Simulation summary

compound  space group  case  method  remark  highest-frequency Γ mode without LO–TO splitting [cm^-1]  experimental value
rock salt CaSe  Fm3̄m  -  DFT (PBEsol)  without LO-TO splitting  182  highest zone-centre phonon = 168 cm⁻¹ (single crystal, infrared reflection)
SrB₆  Pm3̄m  -  DFT (PBEsol)  without LO-TO splitting  1230  -
CaF2  Fm-3m  at 2 GPa  DFT (PBEsol)  without LO-TO splitting  331  CaF2 (fluorite, Fm-3m) at ambient pressure: highest zone-centre phonon = 323 cm⁻¹ (single crystal, 300 K, Raman spectroscopy)
BiSeI  Pnma  -  r²SCAN+rVV10  without LO-TO splitting  178  BiSeI (Pnma): highest zone-centre phonon = 181 cm⁻¹ (film, Raman)
antifluorite Mg₂Sn  -  on the lattice of Mg2Pb  PET-OMAD-S (machine-learned potential)  without LO-TO splitting  197  unstrained Mg2Sn (antifluorite, Fm-3m): highest zone-centre phonon = 221 cm⁻¹ (ceramic, 300 K, Raman spectroscopy)
GaAlO₃  R3m  +0.5% biaxial strain in the (0001) plane  rev-vdW-DF2  without LO-TO splitting  708  -
LiBGeO₄  I4̄  +0.8% biaxial strain in the (001) plane  DFT (PBEsol)  without LO-TO splitting  922  -
Nb₂SiAs  P6₃/mmc  -  PET-OMAD-S (machine-learned potential)  without LO-TO splitting  420  -
NaSrP  P6̄2m  -  DFT (PBEsol)  without LO-TO splitting  248  -
WSiN₂  P3m1  -  DFT (PBEsol)  without LO-TO splitting  977  -
NaIn2  P63/mmc  -  DFT (PBEsol)  without LO-TO splitting  165  -
TiNbAl₂  I4/mmm  -  PET-OMat-S (machine-learned potential)  without LO-TO splitting  310  -
KScTe₂  R3̄m  -  r²SCAN+rVV10  without LO-TO splitting  243  -
zinc blende SnGe  -  -  DFT (LDA)  without LO-TO splitting  239  -
sphalerite ZnSe  -  +0.8% biaxial strain in the (001) plane  Stillinger-Weber (force field)  without LO-TO splitting  337  unstrained ZnSe (zinc blende, F-43m): highest zone-centre phonon = 205 cm⁻¹ (powder, 300 K, Raman scattering)
forsterite (Mg2SiO4)  Pnma  -  hybrid DFT (HSE06)  without LO-TO splitting  990  highest zone-centre phonon = 975 cm⁻¹ (293 K, polarized Raman spectroscopy)
LuCuTeSe  P3m1  -  DFT (r2SCAN)  without LO-TO splitting  181  -
Hf2N2Se  Immm  -  DFT (r2SCAN)  without LO-TO splitting  677  -
VO2(OH)  C2  -  r²SCAN+rVV10  without LO-TO splitting  2914  -
wurtzite GaN  -  +1.6% biaxial strain in the (11-20) plane, other dimensions held  DFT (PBEsol)  without LO-TO splitting  649  unstrained GaN (P63mc): highest zone-centre phonon = 692 cm⁻¹ (300 K, inelastic x-ray scattering)
Li₃ClF₆  Cm  -  hybrid DFT (HSE06)  without LO-TO splitting  701  -
InTiTaO₆  Pna2₁  -  DFT (r2SCAN)  without LO-TO splitting  841  -
hexagonal delafossite CuScO₂  -  -  DFT (PBEsol)  without LO-TO splitting  740  -
VPd₂  Immm  -  DFT (PBEsol)  without LO-TO splitting  232  -
Ca2NCl  R-3m  -  PET-OMAD-S (machine-learned potential)  without LO-TO splitting  425  -
wurtzite ZnS  P63mc  -  DFT (PBEsol)  without LO-TO splitting  338  ZnS (F-43m): highest zone-centre phonon = 278 cm⁻¹ (at 16 K, by Raman scattering)
Ga₂AlP₃  I4̄m2  -  DFT (PBEsol)  without LO-TO splitting  444  -
InAlN2  P3m1  -  DFT (PBEsol)  without LO-TO splitting  707  -
HfTiN2  P-6m2  on the lattice of HfZrN2  DFT (r2SCAN)  without LO-TO splitting  562  -
NbMo  Cmme  -  vdW-DF  without LO-TO splitting  230  -
wurtzite AlN  P63mc  +1.2% biaxial strain in the (0001) plane  DFT (PBEsol)  without LO-TO splitting  705  AlN (F-43m): highest zone-centre phonon = 646 cm⁻¹ (film, infrared spectroscopic ellipsometry)
TlSbO₂  C2/c  -  r²SCAN+rVV10  without LO-TO splitting  606  -